Simulation summary

GaAl2Sb3 (P3m1)
functional: optPBE-vdW
elastic constant C33: 103.2 GPa
elastic constant C44: 22.37 GPa
Poisson's ratio (Hill average): 0.251
Vickers hardness (empirical estimate): 4.220 GPa
longitudinal speed of sound in a polycrystal: 4.347 km/s
transverse speed of sound in a polycrystal: 2.507 km/s

CaSr3Pd (I4mm), constrained to the BaSr3Pd lattice
functional: PBEsol
density of states within about 0.2 eV of the Fermi level: 0.748 states/eV per atom
shear modulus (Hill average): 10.10 GPa
Young's modulus (Hill average): 24.16 GPa
elastic constant C11: 34.05 GPa
elastic constant C12: 8.38 GPa
elastic constant C13: 5.26 GPa

SrNi5Sn3 (Cmcm)
functional: r2SCAN
states at Fermi level with spin-orbit coupling: 0.56 per eV per atom

BaAg2GeSe4 (I222)
functional: r²SCAN+rVV10
elastic constant (C44): 13.9 GPa
elastic constant (C55): 16.0 GPa
elastic constant (C66): 23.2 GPa

Y3Sc2In3N8 (Cm), neutral yttrium-on-indium antisite (site 3 of 3), 32-atom supercell
functional: HSE06
calculated widest gap near the Fermi level: 2.006 eV
calculated gap between filled and empty levels: 2.006 eV

ordered Sr0.5Ca0.5WO4 (I-4)
functional: TPSS
energy of formation: -2.60 eV per atom

amorphous Ta72W28 oxide
functional: r²SCAN+rVV10
remark: a learned potential made the glass
harmonic heat capacity (100 K): 0.132 J/(g K)
harmonic heat capacity (150 K): 0.191 J/(g K)
harmonic heat capacity (200 K): 0.236 J/(g K)
harmonic heat capacity (250 K): 0.270 J/(g K)
harmonic heat capacity (300 K): 0.297 J/(g K)
harmonic heat capacity (400 K): 0.332 J/(g K)

amorphous Hf56Al44 oxide
functional: r²SCAN+rVV10
remark: a learned potential made the glass
density: 7.321 g/cm³
Young's modulus: 157.344 GPa
mean coordination of the cations: 5.688
mean bond length: 2.001 Å
formation energy: -3.524 eV/atom

V2CuSi (P4/mmm), constrained to the V2CuAl lattice
functional: PBEsol
remark: doubtful
mean Fermi velocity: 3.655 10⁵ m/s

La3Te4 (I-43d)
functional: vdW-DF-cx
volume: 31.2 Å³ per atom
lab value: volume 31.79 Å³/atom (diffraction)

SrTiF6 (strontium hexafluorotitanate) (R-3m)
functional: r2SCAN
nearest neighbours (Ti–F): 1.87 Å
nearest neighbours (Sr–F): 2.65 Å

Cu3Au-type MnPt3
functional: r2SCAN
redness a* less yellowness b*: 9.6

amorphous hafnium niobium titanium lanthanum oxide (Hf0.3Nb0.27Ti0.23La0.2O2.035)
functional: r²SCAN+rVV10
remark: a learned potential made the glass; this method failed its lab check; its conductivities tend to be low
Allen-Feldman thermal conductivity (100 K): 0.385 W/(m K)
Allen-Feldman thermal conductivity (150 K): 0.531 W/(m K)
Allen-Feldman thermal conductivity (200 K): 0.641 W/(m K)
Allen-Feldman thermal conductivity (250 K): 0.721 W/(m K)
Allen-Feldman thermal conductivity (400 K): 0.854 W/(m K)
Allen-Feldman thermal conductivity (500 K): 0.897 W/(m K)

ordered TiRhSb0.5As0.5 (Pm), interstitial hydrogen atom, under the most favorable growth conditions for the defect
functional: r²SCAN with HSE06 band edges
formation energy with Fermi level at valence band top (charge +1): 1.04 eV
formation energy with Fermi level at valence band top (charge -1): 2.90 eV

BaAu2In2 (C2/m)
functional: r2SCAN
states at the Fermi level per eV per atom of its element (Ba 5d): 0.63
states at the Fermi level per eV per atom of its element (Au 5d): 0.083
states at the Fermi level per eV per atom of its element (In 5s): 0.074
states at the Fermi level per eV per atom of its element (In 5p): 0.65

Ca3AgSn (Cmcm)
functional: r2SCAN
electrons per atom (filled shells, Ag 4d): 9.9
band centre from the Fermi level (filled shells, Ag 4d): -4.71 eV
electrons per atom (filled shells, Sn 5s): 1.7
band centre from the Fermi level (filled shells, Sn 5s): -7.09 eV
electrons per atom (filled shells, Sn 5p): 4.3
band centre from the Fermi level (filled shells, Sn 5p): -1.59 eV